Computed values

1. PdAu5Zn4 (space group Cmmm): r²SCAN+rVV10 ΔEf -0.27 eV atom⁻¹
2. IrCo3Hf4 (space group #166): r²SCAN ΔEf -0.59 eV atom⁻¹
3. Sb9Te4 (space group #166): r²SCAN+D4 ΔEf -0.02 eV atom⁻¹
4. SnSi3O6 (space group #148): MACE-MPA-0 (machine-learned potential) (remark: doubtful: it includes the strain energy of another functional's geometry) ΔEf -1.73 eV atom⁻¹
5. Ca10Ge16B6O51 (space group #32): PBE0 ΔEf -2.32 eV atom⁻¹
6. Sc3TmO6 (space group #146): r²SCAN ΔEf -3.85 eV atom⁻¹
7. Mg23Y6Se (space group #225): r²SCAN ΔEf -0.23 eV atom⁻¹
8. La2Ir2In (space group P4/mbm): r²SCAN ΔEf -0.71 eV atom⁻¹
9. Cu4TlRbCs2Ge4Se12 (space group #103): HSE ΔEf -0.58 eV atom⁻¹
10. Sn2Bi2Te5 (space group Cm): N12 ΔEf -0.20 eV atom⁻¹
11. Ba6AuSe2I3 (space group C2/m): r²SCAN+rVV10 ΔEf -1.73 eV atom⁻¹
12. half-Heusler BiPtY: r²SCAN ΔEf -1.17 eV atom⁻¹
13. Tc2CrO8 (space group #12): r²SCAN+rVV10 ΔEf -1.66 eV atom⁻¹
14. Al7Cu16Yb6 (space group #225): r²SCAN ΔEf -0.33 eV atom⁻¹
15. beta-Cu2P2O7: r²SCAN+U ΔEf -1.91 eV atom⁻¹
16. La2Zr2O7 (space group Fd-3m): optB86b-vdW ΔEf -3.70 eV atom⁻¹; vs experiment: formation enthalpy = -4102 kJ/mol, or -3.865 eV/atom (powder, 298 K, high-temperature oxide melt drop solution calorimetry)
17. Pt2LaKO6 (space group #31): r²SCAN ΔEf -1.48 eV atom⁻¹
18. ScLaO3 (space group #74): r²SCAN-L (remark: doubtful: the cell isn't fully relaxed) ΔEf -3.74 eV atom⁻¹
19. Tl2LiRbSe2 (space group #26): r²SCAN+rVV10 ΔEf -0.87 eV atom⁻¹
20. pilsenite (Bi4Te3) (space group #166): DFT-LDA (remark: doubtful: it includes the strain energy of another functional's geometry) ΔEf -0.15 eV atom⁻¹
21. BGa3P3Sb (space group #156): r²SCAN ΔEf -0.12 eV atom⁻¹
22. Bi2Li2KRb3 (space group #156): r²SCAN+rVV10 ΔEf -0.50 eV atom⁻¹
23. YGd3O6 (space group #36): r²SCAN ΔEf -3.68 eV atom⁻¹
24. KLi2Sb3S6 (space group C2/m): r²SCAN ΔEf -0.75 eV atom⁻¹
25. Fe2Y6Ge (space group #71): r²SCAN ΔEf -0.16 eV atom⁻¹
26. CuPtNb (space group #187): r²SCAN ΔEf -0.43 eV atom⁻¹
27. PbFBr (space group #63), unrelaxed symmetry: Cmcm: WC (remark: doubtful: it includes the strain energy of another functional's geometry) ΔEf -1.65 eV atom⁻¹
28. Ba8Ti6O21 (space group #129): r²SCAN+U+rVV10 ΔEf -3.30 eV atom⁻¹
29. paralammerite (Cu3As2O8): r²SCAN+U ΔEf -1.17 eV atom⁻¹
30. K2Rb3I5 (space group #71): DFT-LDA (remark: doubtful: it includes the strain energy of another functional's geometry) ΔEf -1.68 eV atom⁻¹
31. Zn3Pt3Rh2 (space group #47): r²SCAN ΔEf -0.38 eV atom⁻¹
32. LaCo2Si2 (space group P21/c): r²SCAN ΔEf -0.64 eV atom⁻¹